First-principles data

HSE06 gives the oxygen-hafnium pair (Oᵢ–Hf(La)) in hexagonal lanthanum oxide a metastable (+1/0) CTL above the VBM of 2.42 eV, a metastable (+1/0) CTL below the CBM of 2.89 eV, a metastable (0/-1) CTL above the VBM of 1.40 eV, a metastable (0/-1) CTL below the CBM of 3.90 eV, a metastable (-1/-2) CTL above the VBM of 5.18 eV and a metastable (-1/-2) CTL below the CBM of 0.13 eV. r2SCAN gives SrNi₅Sb₂ (Immm) a N(EF) including spin-orbit coupling of 0.87 per eV per atom. PBEsol+DMFT gives diniobium nitride (Nb₂N) (I4₁/amd) a largest screened d-shell local moment in the paramagnetic phase of 0.078 Bohr magnetons, a largest unscreened (instantaneous) d-shell local moment of 1.667 Bohr magnetons and a mass enhancement factor of 1.105. HSE06 predicts that monoclinic hafnium oxide (P2₁/c) has an enthalpy of formation of -3.64 eV per atom. When it is measured, the formation enthalpy is -1113 kJ/mol (monoclinic, 298 K). rVV10 gives a two-dimensional crystal of InAt₃ (C2/m) (1 layer thick) a cleaving energy of 0.29 J m-2. r2SCAN gives BaMn₄FeGe₂Sb (P4/nmm) a theoretical density of 6.28 g/cm³, an E_hull (compound itself excluded from the hull) of 49 meV/atom, a cohesive energy per atom of 3.69 eV per atom and a total DOS at the Fermi energy of 0.26 per eV per atom. r2SCAN predicts that La5RuIn (P4/mmm) has a spectral width of the hyperbolic regime of 0.00 eV and a ⟨ε2^inter⟩ (800–2500 nm) of 45. r2SCAN gives Y₂AuCu₃ (P4mm) a D(E) averaged from about 0.2 eV below to about 0.2 eV above EF of 0.367 states/eV per atom, an orientationally averaged unscreened plasma frequency of 4.301 eV, a ħω_p,ab of 4.659 eV, a free-carrier plasma energy in the c direction of 3.474 eV, a direction-averaged ρλ of 16.83 10⁻¹⁶ Ω m² and an in-plane ρ0 × λ (⊥ c) of 14.48 10⁻¹⁶ Ω m². r2SCAN gives Ga as a dilute alloying solute in ThAuSi (P6̄m2) (remark: it replaces Au; with a chemical potential of -1.08 eV for the replaced atom) an E_sol relative to the pure solute element of -0.89 eV. r²SCAN+rVV10 shifted to the HSE06 gap gives CuTcBr₆ (C2/m) a nb(589 nm) of 1.89, a n(589 nm) at 17° from c of 2.64 and a RI at 589 nm (vibration direction 41° from a) of 3.72. OFR2 predicts that ZnAs2 (P21/c) has a calculated E_gap of 0.40 eV. Experiment gives it a band gap of 0.92 eV. r2SCAN gives Mg₃CoO₄ (Cmmm) a largest local magnetic moment (spin contribution) of 2.608 Bohr magnetons. HISS gives a (10-10) film of Hf2Co3Ge (about 9 Å thick (on the ordered crystal's own axes)) a workfunction of 4.00 eV. r²SCAN+rVV10 with HSE06 band edges gives monolayer HfSSe stacked on monolayer WTeS (remark: this method failed a lab check: barrier for holes) a hole barrier from the bottom layer into the top layer of 0.164 eV. HSE06 with r²SCAN's spin-orbit shift predicts that LaOI on HfS2 has a calculated bandgap of the bottom layer of 2.01 eV and a calculated bandgap of the top layer of 4.50 eV. r2SCAN gives SrZnOTe (P6₃mc) (ε_biax = +1.5% in the (101̄0) plane) an average volume per atom of 23.9 Å³/atom. r²SCAN, for one domain at 0 K gives Ba₂Zn₅O₇ (Pmn2₁) an unsigned longitudinal piezoelectric modulus d in the c direction of 79.2 pC/N. HSE06 gives a random alloy of Cu0.125Ag0.875GaSe2 (I-42d) a calculated E_gap of 1.36 eV. PET-OMAD-S (machine-learned potential) predicts that In₅AsSb₄ (R3m) has a minimum optical phonon frequency ω_min at the Γ point (imaginary modes negative) of 25.33 cm⁻¹. HSE06 gives rutile germanium dioxide a Voigt–Reuss–Hill shear modulus of 151.5 GPa, a Young's modulus E in the Hill approximation of 379.1 GPa, a stiffness matrix element C11 of 334.5 GPa, a stiffness matrix element C13 of 182.2 GPa, a stiffness matrix element C33 of 599.6 GPa and a stiffness matrix element C44 of 158.2 GPa. Experiment gives GeO2 (P42/mnm) a shear modulus of 150.9 GPa (rutile, 293 K, Hill average of single-crystal elastic constants, ultrasonic pulse), a Young's modulus of 378 GPa (tetragonal, isotropic average), a C11 of 337.2 GPa (rutile structure, 298 K), a C13 of 187.4 GPa (single crystal, ultrasonics), a C33 of 599.4 GPa (single crystal, ultrasonics) and a C44 of 161.5 GPa (single crystal, ultrasonics). r2SCAN predicts that WRh₃/AlGaSb₂(001) has an interfacial energy per unit area (γ_int) of 0.38 J m-2. r2SCAN predicts that Hf₁₅Ti₁₆CoAl₁₆ (P3̄m1) has a bulk modulus B of 114 GPa. rev-vdW-DF2 gives HfSnPtSe₆ (R3) an average volume per atom of 24.7 Å³/atom. r²SCAN+U gives manganese dioxide (MnO₂) (P4₂/m) (absolute temperature 300 K) a lattice thermal conductivity along the a axis within a single 100 nm grain of 7.3 W/(m K), a phonon thermal conductivity in the b direction inside one 100 nm grain of 7.3 W/(m K) and a c-axis κph within one 100 nm crystallite of 48 W/(m K). HSE06 gives C₃₀H₄₀Br₂O₂S₂ (P1̄) a calculated smallest direct band-gap energy Eg,dir of 3.98 eV and a calculated band gap including spin-orbit coupling of 3.98 eV. HSE06 gives an arsenic-for-tellurium substitution (As(Te)) in amorphous O₆₆.₆₇Te₃₃.₃₃ (remark: this method failed its lab check; a learned potential made the glass) a std. dev. of the +1/0 charge transition level (above VBM, over sites) of 0.40 eV, a std. dev. of the 0/-1 charge transition level (above VBM, over sites) of 0.29 eV and a std. dev. of the +1/-1 charge transition level (above VBM, over sites) of 0.32 eV. r²SCAN+rVV10 shifted to the HSE06 gap gives C₁₆H₁₂N₈PdPtS₄ (C2/m) a n(0) of 2.02, an optical dielectric constant of 4.06, a n at 589 nm of 2.26, an optical anisotropy Δn in the long-wavelength limit of 0.418, a Δn at 589 nm of 0.612 and a photon energy at which the direct absorption coefficient reaches 1 μm⁻¹ of 2.30 eV. HSE06 gives the germanium vacancy (V(Ge)) in zinc blende SiGe (ordered alloy phase) (remark: v_Ge(-1) can rearrange into a lower defect; another spin is within 0.1 eV) a spin magnetic moment in the -1 charge state of 1 Bohr magnetons. r2SCAN gives SrInBi (P4/nmm) a net magnetization of 0.00 μ_B/atom. SevenNet-l3i5 (machine-learned potential) predicts that PtAg₅ (Cmmm) (remark: without LO-TO splitting) has a highest Γ-point phonon frequency of 160 cm⁻¹. r2SCAN gives Ni6SbAs (P4/mmm) an ε2 at 0.5 eV excluding the intraband (Drude) term of 32, an ε2 at 0.75 eV excluding the intraband (Drude) term of 23, an ε2 at 1 eV excluding the intraband (Drude) term of 30, an ε2 at 1.25 eV excluding the intraband (Drude) term of 48, an ε2 at 1.5 eV excluding the intraband (Drude) term of 49 and an ε2 at 2 eV excluding the intraband (Drude) term of 21. r²SCAN+rVV10 gives NiC₆N₂H₄Br₂ (Pmc2₁) an in-plane electron mass of 2.9 m_e, an electron DOS effective mass of 2.3 m_e, an effective density of states for electrons at T = 300 K of 9e+19 cm⁻³, a separation between the lowest conduction band and the next one of the same spin of 0.00 eV, an opposite-spin CB edge relative to the overall CB minimum of 0.07 eV and an effective hole mass of 1.2 m_e.